r2SCAN run on Heusler ScNi2Sn (Fm-3m) finished: energy of the highest-frequency phonon mode = 32 meV
r2SCAN run on monoclinic tungsten disilicide (#12) finished: atomic volume = 13.4 Å³ per atom; vs experiment: WSi2 (I4/mmm): volume 13.48 Å³/atom (diffraction)
r2SCAN run on trigonal BaSrMg₄N₄ (#164) finished: net magnetization = 0.00 Bohr magnetons per atom
r2SCAN run on orthorhombic Ti₃Mn (#71) finished: ħω_p = 3.87 eV, rms band velocity at the Fermi level = 3.66 ×10⁵ m/s, λ × ρ0 = 12.9 ×10⁻¹⁶ Ω m², lowest Drude plasma frequency = 3.44 eV, ħω_p (max) = 4.38 eV, resistivity scaling figure of merit ρλ for the best axis = 9.90 ×10⁻¹⁶ Ω m²
r2SCAN run on PbPtTe (P213), (201) surface finished: surface energy = 0.55 J m-2
r2SCAN run on orthorhombic Ta₂W₃Mo (#65) finished: average imaginary part of the interband relative permittivity (800–2500 nm) = 32
MACE-MPA-0 (machine-learned potential) run on monoclinic Cu₂ZnAl₂Se₅ (#8) finished: arithmetic mean of the Voigt and Reuss shear moduli = 25.91 GPa, Young's modulus (Voigt–Reuss–Hill average) = 68.23 GPa, VRH Poisson's ratio = 0.317, longitudinal wave velocity of the polycrystalline aggregate = 4.521 km/s, aggregate shear-wave velocity VS = 2.342 km/s, Debye temperature ΘD from the average sound velocity = 276.3 K
r2SCAN run on orthorhombic FeCo₄Zn (#65) finished: reflectivity at 450 nm = 54 %, reflectivity at 550 nm = 59 %, reflectivity at 633 nm = 61 %, reflectivity at 650 nm = 61 %